First-principles data

Compound	Symmetry	experiment	Method	Remark	Result
Th2Mn3Al	R-3m, rhombohedral	-	DFT (r2SCAN)	-	maximum local magnetic moment 3.82 μB; magnetic polarization J 0.31 T; absolute DOS spin polarization at EF 23 %; energetic preference for ferromagnetism over the lowest-lying alternative ordering -84 meV per magnetic atom
RhOSe	R-3m, rhombohedral	-	r2SCAN+rVV10	the magnetic order is undecided	maximum local magnetic moment 0.15 μB; magnetic polarization J 0.04 T; absolute DOS spin polarization at EF 23 %; energetic preference for ferromagnetism over the lowest-lying alternative ordering 1 meV per magnetic atom
CaMg7Ni2O10	C2/m	-	r2SCAN+U+rVV10	-	maximum local magnetic moment 1.65 μB; magnetic polarization J 0.00 T; energetic preference for ferromagnetism over the lowest-lying alternative ordering -108 meV per magnetic atom
MnSnO3	R3c	-	r2SCAN+U	-	maximum local magnetic moment 4.18 μB; magnetic polarization J 0.00 T; energetic preference for ferromagnetism over the lowest-lying alternative ordering -17 meV per magnetic atom
CoGa2	P4/mmm, tetragonal	-	DFT (r2SCAN)	the magnetic order is undecided	maximum local magnetic moment 0.37 μB; magnetic polarization J 0.00 T; absolute DOS spin polarization at EF 0.00 %; energetic preference for ferromagnetism over the lowest-lying alternative ordering -0.5 meV per magnetic atom
Nb5Fe3	Im-3m	-	DFT (PBEsol)	-	maximum local magnetic moment 0.82 μB; magnetic polarization J 0.16 T; absolute DOS spin polarization at EF 43 %; energetic preference for ferromagnetism over the lowest-lying alternative ordering 5 meV per magnetic atom
Bi2Pa2NpHfO12	C2/m, monoclinic	-	hybrid DFT (HSE06)	the magnetic order is undecided	maximum local magnetic moment 2.66 μB; magnetic polarization J 0.00 T; energetic preference for ferromagnetism over the lowest-lying alternative ordering 0.0 meV per magnetic atom
BaInO3	Pm-3m, cubic	-	DFT (r2SCAN)	-	maximum local magnetic moment 0.33 μB; magnetic polarization J 0.15 T; absolute DOS spin polarization at EF 100 %; energetic preference for ferromagnetism over the lowest-lying alternative ordering 20 meV per magnetic atom
TiHg	P4/mmm, tetragonal	-	DFT (r2SCAN)	-	maximum local magnetic moment 1.00 μB; magnetic polarization J 0.00 T; absolute DOS spin polarization at EF 0.00 %; energetic preference for ferromagnetism over the lowest-lying alternative ordering -6 meV per magnetic atom
GaTiN2	P3m1	-	DFT (r2SCAN)	the magnetic order is undecided	maximum local magnetic moment 0.21 μB; magnetic polarization J 0.01 T; absolute DOS spin polarization at EF 1 %; energetic preference for ferromagnetism over the lowest-lying alternative ordering 2 meV per magnetic atom
Fe2Al3	I4/mmm	-	DFT (PBEsol)	the magnetic order is undecided	maximum local magnetic moment 0.13 μB; magnetic polarization J 0.05 T; absolute DOS spin polarization at EF 38 %; energetic preference for ferromagnetism over the lowest-lying alternative ordering 1 meV per magnetic atom
CuNbO3F	P-1	-	r2SCAN+U	-	maximum local magnetic moment 0.75 μB; magnetic polarization J 0.00 T; energetic preference for ferromagnetism over the lowest-lying alternative ordering -5 meV per magnetic atom
MgIn11W12O48	Amm2, orthorhombic	-	r2SCAN+U	the magnetic order is undecided	maximum local magnetic moment 0.45 μB; magnetic polarization J 0.01 T
CoSc2VN4	P-1, triclinic	-	DFT (r2SCAN)	the magnetic order is undecided	maximum local magnetic moment 1.96 μB; magnetic polarization J 0.15 T; absolute DOS spin polarization at EF 7 %; energetic preference for ferromagnetism over the lowest-lying alternative ordering -2 meV per magnetic atom
Li2Y2FeS5	P21/m, monoclinic	-	DFT (r2SCAN)	-	maximum local magnetic moment 2.95 μB; magnetic polarization J 0.00 T
Fe7O4(PO4)4	P-1, triclinic	-	r2SCAN+U	-	maximum local magnetic moment 4.02 μB; magnetic polarization J 0.13 T; energetic preference for ferromagnetism over the lowest-lying alternative ordering -98 meV per magnetic atom
Cs2EuO2	Pbcn, orthorhombic	-	DFT (r2SCAN)	-	maximum local magnetic moment 6.48 μB; magnetic polarization J 0.00 T; energetic preference for ferromagnetism over the lowest-lying alternative ordering -1 meV per magnetic atom
MgCr2ZrTe5	P-6m2	-	r2SCAN+rVV10	the magnetic order is undecided	maximum local magnetic moment 3.46 μB; magnetic polarization J 0.00 T; absolute DOS spin polarization at EF 0.00 %; energetic preference for ferromagnetism over the lowest-lying alternative ordering -3 meV per magnetic atom
Rb5GdMo4O16	P2/m, monoclinic	-	r2SCAN+U	the magnetic order is undecided	maximum local magnetic moment 6.86 μB; magnetic polarization J 0.17 T; energetic preference for ferromagnetism over the lowest-lying alternative ordering 0.0 meV per magnetic atom
Sr2ScRuO6	C2/m, monoclinic	Sr2ScRuO6 (P21/c): ordered moment 1.97 μB (for Ru, 3 K, neutron powder diffraction)	DFT (r2SCAN)	-	maximum local magnetic moment 1.54 μB
MoCrB2	Amm2	-	DFT (r2SCAN)	-	maximum local magnetic moment 1.49 μB; magnetic polarization J 0.00 T; absolute DOS spin polarization at EF 0.00 %; energetic preference for ferromagnetism over the lowest-lying alternative ordering -65 meV per magnetic atom
Ga2VO4	Imma	-	r2SCAN+U+rVV10	-	maximum local magnetic moment 2.14 μB; magnetic polarization J 0.00 T; absolute DOS spin polarization at EF 0.00 %; energetic preference for ferromagnetism over the lowest-lying alternative ordering -123.2 meV per magnetic atom
Ti6ZnSn	P-6m2	-	DFT (r2SCAN)	-	maximum local magnetic moment 0.39 μB; magnetic polarization J 0.01 T; absolute DOS spin polarization at EF 4 %
Cu2Ni3S4	R3m, rhombohedral	-	r2SCAN+rVV10	-	maximum local magnetic moment 1.27 μB; magnetic polarization J 0.00 T; absolute DOS spin polarization at EF 0.00 %
BaCr2SnS5	P-1, triclinic	-	DFT (r2SCAN)	the magnetic order is undecided	maximum local magnetic moment 2.80 μB; magnetic polarization J 0.31 T; energetic preference for ferromagnetism over the lowest-lying alternative ordering 0.0 meV per magnetic atom
Hf3Fe3Ga2Ge	P-62m, hexagonal	-	DFT (r2SCAN)	-	maximum local magnetic moment 2.39 μB; magnetic polarization J 0.00 T; absolute DOS spin polarization at EF 0.00 %; energetic preference for ferromagnetism over the lowest-lying alternative ordering -30 meV per magnetic atom
FeIn2AlO6	Pmmn, orthorhombic	-	r2SCAN+U	-	maximum local magnetic moment 3.88 μB; magnetic polarization J 0.00 T; energetic preference for ferromagnetism over the lowest-lying alternative ordering -92 meV per magnetic atom
Mn2Ga5	P4/mbm, tetragonal	ordered moment 1.777 μB (for Mn, neutron diffraction), saturation moment per atom 0.3871 μB (magnetisation measurement)	DFT (r2SCAN)	the magnetic order is undecided	maximum local magnetic moment 2.87 μB; magnetic polarization J 0.58 T; absolute DOS spin polarization at EF 27 %; energetic preference for ferromagnetism over the lowest-lying alternative ordering 1 meV per magnetic atom
Ni9O10	P-1, triclinic	-	DFT (r2SCAN)	-	maximum local magnetic moment 1.58 μB; magnetic polarization J 0.00 T; energetic preference for ferromagnetism over the lowest-lying alternative ordering -120 meV per magnetic atom
Ni3Al9O16	P1, triclinic	-	DFT (r2SCAN)	the magnetic order is undecided	maximum local magnetic moment 1.60 μB; magnetic polarization J 0.04 T
CaCu5-type LaCo5	P6/mmm	ordered moment 1.6 μB (for Co, 293 K, time-of-flight neutron powder diffraction), saturation magnetisation 0.909 T (CaCu5 type)	revTPSS	-	maximum local magnetic moment 1.58 μB; magnetic polarization J 0.99 T; absolute DOS spin polarization at EF 80 %; energetic preference for ferromagnetism over the lowest-lying alternative ordering 50 meV per magnetic atom
Ni3SnTe4	P-3m1, trigonal	-	r2SCAN+rVV10	-	maximum local magnetic moment 0.74 μB; magnetic polarization J 0.00 T; absolute DOS spin polarization at EF 0.00 %